| Compound | Space group | System | Theory | Remark | Highest zone-center phonon [cm⁻¹] | measured |
|---|---|---|---|---|---|---|
| V2O5 | P4/n | - | HSEsol | without LO-TO splitting | 1106 | V2O5 (layered V2O5 (PDF 41-1426), Pmmn): highest zone-centre phonon = 996 cm⁻¹ (powder, operando Raman spectroscopy) |
| langasite-type Ba$_3$Ga$_2$Ge$_4$O$_{14}$ | - | - | r2SCAN meta-GGA | without LO-TO splitting | 836 | - |
| NbCu$_3$ | I4/mmm, #139 | - | GGA-PBEsol | without LO-TO splitting | 239 | - |
| Pr$_2$Zn$_6$Ge$_3$ | P$\bar{6}$2m, #189 | - | r2SCAN meta-GGA | without LO-TO splitting | 248 | - |
| ZnIn$_4$As$_4$S | R3m, #160 | - | r2SCAN meta-GGA | without LO-TO splitting | 306 | - |
| Mg2GeO4 | Cmc21 | - | SevenNet-0 (machine-learned potential) | without LO-TO splitting | 733 | Mg2GeO4 (Fd-3m): highest zone-centre phonon = 777 cm⁻¹ (powder, Raman) |
| Sn2SiSe6 | R-3 | on the lattice of Sn2GeSe6 | DFT-LDA | without LO-TO splitting | 353 | - |
| CaBeZn$_2$S$_4$ | P3m1, #156 | - | HSE06 hybrid DFT | without LO-TO splitting | 605 | - |
| C$_2$H$_3$O$_3$PPb | R$\bar{3}$, #148 | - | r2SCAN+rVV10 | without LO-TO splitting | 3200 | - |
| Cd$_2$Hg$_2$ZnSe$_5$ | R3m, #160 | +1.2% (10$\bar{1}$0) biaxial strain | GGA-PBEsol | without LO-TO splitting | 211 | - |
| Sr$_3$Mg$_4$Y | P4/mmm, #123 | - | r2SCAN meta-GGA | without LO-TO splitting | 198 | - |
| ZrGa$_{12}$ | Fm$\bar{3}$m, #225 | - | HSE06 hybrid DFT | without LO-TO splitting | 320 | - |
| Al$_2$Te$_5$ | Cc, #9 | using the In$_2$Te$_5$ cell parameters | rVV10 | without LO-TO splitting | 348 | - |
| As2Te2S | R-3m | - | HSE06+D3 | without LO-TO splitting | 245 | - |
| ScZrZn | P4/nmm, #129 | - | GGA-PBEsol | without LO-TO splitting | 216 | - |
| InGa$_2$Al$_3$As$_6$ | Pmm2, #25 | - | r2SCAN meta-GGA | without LO-TO splitting | 375 | - |
| Y$_3$As$_2$Bi | P$\bar{3}$m1, #164 | +1.6% (0001) biaxial strain, out-of-plane dimension fixed | r2SCAN meta-GGA | without LO-TO splitting | 196 | - |
| C$_5$H$_{12}$ClNO$_2$ | P2$_1$, #4 | - | r2SCAN+rVV10 | without LO-TO splitting | 3264 | - |
| Ga$_4$AlAs$_5$ | I$\bar{4}$m2, #119 | - | GGA-PBEsol | without LO-TO splitting | 377 | - |
| C$_{18}$H$_{10}$Cl$_2$N$_2$O$_4$ | P2$_1$/c, #14 | - | optPBE-vdW | without LO-TO splitting | 3135 | - |
| Hg5Se3Te2 | R3m | - | PET-OMAD-S (machine-learned potential) | without LO-TO splitting | 171 | - |
| TiNb2Co | Imm2 | - | r2SCAN meta-GGA | without LO-TO splitting | 275 | - |
| Ga$_2$AlB$_3$N$_2$P$_4$ | Cm, #8 | +1.5% (001) biaxial strain, out-of-plane dimension fixed | r2SCAN meta-GGA | without LO-TO splitting | 890 | - |
| antiperovskite Rb$_3$OBr | - | - | r2SCAN+rVV10 | has imaginary modes; without LO-TO splitting | 204 | - |